## Au0.722Bi1.278Se3 (space group R-3m, no. 166), random alloy
r²SCAN+rVV10 results
remark: The cell didn't keep the structure that is given, since its atoms moved up to 1.1 Å from their sites and its layers have bonded to each other (one Se-Se contact between them has closed from 3.48 to 2.35 Å), so its values are those of a distorted form
average Bi–Se bond length: 3.00 Å
average Au–Se bond length: 2.84 Å

## tetragonal gallium phosphate (GaPO4) (space group I-4, no. 82)
r2SCAN results
cell volume per atom: 14.9 Å³ per atom
lab value: GaPO4 (P3121): volume 12.60 Å³/atom (173 K, diffraction)

## monoclinic Na3Pu2ZrS6 (space group C2/m, no. 12)
r2SCAN results
mean atoms-in-molecules (AIM) charge on Na: 0.87 e
mean atoms-in-molecules (AIM) charge on Pu: 1.72 e
mean atoms-in-molecules (AIM) charge on Zr: 2.10 e
mean atoms-in-molecules (AIM) charge on S: -1.36 e

## orthorhombic ordered Ga0.5Al0.5BP2 (space group Amm2, no. 38), (001)-plane biaxial strain: -3%
r2SCAN results
elastic strain energy: 21.35 meV atom⁻¹
half-trace of the in-plane stress tensor (compression negative): -7.578 GPa

## rhombohedral Ba2Pt6GaGe (space group R-3m, no. 166)
BEEF-vdW results
D(E) averaged from about 0.4 eV below to about 0.4 eV above EF: 0.393 states/eV per atom

## MnSn2 (space group I4/mcm)
vdW-DF2 results
m_spin(Mn): 3.22 μB
lab value: ordered moment 2.3 μB (tetragonal, for Mn, neutron diffraction)

## CuIn3 (space group P21/m), (010) surface, 11.8 Å film
HSEsol results
remark: doubtful: it includes the strain energy of another functional's geometry
surface energy: 0.81 J/m2

## zinc oxide (ZnO), migration of the zirconium interstitial, wurtzite, q = +4
HSE06 results
remark: In r2SCAN another form that isn't compact lies up to 0.4 eV below the one that the barrier counts from; this method missed its lab check
ΔEm for migration in the (0 0 1) plane: 1.51 eV

## monoclinic Os2O5 (space group C2/m, no. 12)
HSE03 results
D(E) averaged from about 0.2 eV below to about 0.2 eV above EF: 0.193 states/eV per atom

## monoclinic Ca3La2Ru2 (space group C2/m, no. 12)
r2SCAN results
magnitude of CQ(Ru): 80.5 MHz
highest ν_NQR(Ru): 22.4 MHz

## tetragonal LiCa2NSe (space group P4/mmm, no. 123)
HSE06 results
calculated Eg^dir: 1.85 eV
calculated band gap including spin-orbit coupling: 1.83 eV

## WSi2(001) on a MgAu(100) substrate, fit 2
r²SCAN+rVV10 results
work of separation: 2.81 J/m2
smallest cross-interface atomic separation: 2.84 Å
work function difference (WSi2 minus MgAu): 1.04 eV